SevenNet-l3i5+D3(BJ) (machine-learned potential) gives Mg6S2Te3Se (space group P1) a volume of 27.6 Å³ per atom.
LAK predicts that AuCu3 (space group P6_3/mmc) has a volume of 13.9 Å³ per atom. Measurements on AuCu3 (Pm-3m) find a volume of 13.08 Å³/atom (diffraction).
r2SCAN gives Au12Bi3Sb (space group Fmm2) a volume of 20.8 Å³ per atom.
r2SCAN predicts that Nb2FeCo3 (space group P6_3/mmc) has a volume of 13.1 Å³ per atom.
SCAN predicts that Ba3Tb2P4S16 (space group Pbcn) has a volume of 25.2 Å³ per atom. Measurements on it find a volume of 24.74 Å³/atom (293 K, diffraction).
HSE06 predicts that Sc2Ga4O9 (space group P-3c1) has a volume of 10.6 Å³ per atom.
EAM (force field) gives Fe3PtPdNi7 (space group Fmmm) a volume of 11.6 Å³ per atom.
SCAN+rVV10 predicts that YSeF (space group P63mc) has a volume of 20.7 Å³ per atom. In experiments on YSeF (Pnma), the volume is 21.28 Å³/atom (diffraction).